First-principles data

Q: What does PBEsol+DMFT give for TaNb2AlB8 [P6/mmm]?
A: The linear specific heat coefficient γ is 8.18 mJ/(mol K²).

Task: estimate the PBEsol+DMFT result for Sc2Co3Al [R-3m, No. 166].
Answer: linear specific heat coefficient γ 17.856 mJ/(mol K²)

Task: estimate the PBEsol+DMFT result for Co2AgSb4 [C2/m, No. 12].
Answer: linear specific heat coefficient γ 8.043 mJ/(mol K²)

Task: estimate the PBEsol+DMFT result for RuP3 (001) [P-1, No. 2] (3.6 Å film).
Answer: linear specific heat coefficient γ 8.148 mJ/(mol K²)

Q: What does PBEsol+DMFT give for CrTi3C2N2 [P3m1, No. 156]?
A: The linear specific heat coefficient γ is 23.768 mJ/(mol K²).

Task: estimate the PBEsol+DMFT result for MoCS (010) [Cmc21, No. 36] (10.1 Å film).
Answer: linear specific heat coefficient γ 2.442 mJ/(mol K²)

Task: estimate the PBEsol+DMFT result for LaNiO3 [Imma, No. 74].
Answer: linear specific heat coefficient γ 9.380 mJ/(mol K²)
In experiments on LaNiO3 (R-3c), the Sommerfeld coefficient is 11.7 mJ/(mol K²) (on a single crystal).

Task: estimate the PBEsol+DMFT result for V3C2N [Immm, No. 71].
Answer: linear specific heat coefficient γ 11.574 mJ/(mol K²)

Q: What does PBEsol+DMFT give for TaRu2Si [P4/mmm, No. 123]?
A: The linear specific heat coefficient γ is 6.360 mJ/(mol K²).

Task: estimate the PBEsol+DMFT result for Zr2NbB6 [R-3m] (on the lattice of NbW2B6).
Answer: linear specific heat coefficient γ 3.933 mJ/(mol K²)

Task: estimate the PBEsol+DMFT result for Ti5NbRh2 [P-4m2, No. 115].
Answer: linear specific heat coefficient γ 31.488 mJ/(mol K²)

Task: estimate the PBEsol+DMFT result for CdMoN2 [P63mc, No. 186].
Answer: linear specific heat coefficient γ 1.168 mJ/(mol K²)

Task: estimate the PBEsol+DMFT result for Rh2Pd3 [R-3m].
Answer: linear specific heat coefficient γ 22.065 mJ/(mol K²)

Q: What does PBEsol+DMFT give for TaTi2Se6 [C2/m]?
A: The linear specific heat coefficient γ is 10.206 mJ/(mol K²).

Task: estimate the PBEsol+DMFT result for the (101) surface of NdFe2Si2 [I4/mmm] (3.7 Å film).
Answer: linear specific heat coefficient γ 31.635 mJ/(mol K²)

Q: What does PBEsol+DMFT give for Ta2NbMo3 [P4/mmm, No. 123]?
A: The linear specific heat coefficient γ is 9.066 mJ/(mol K²).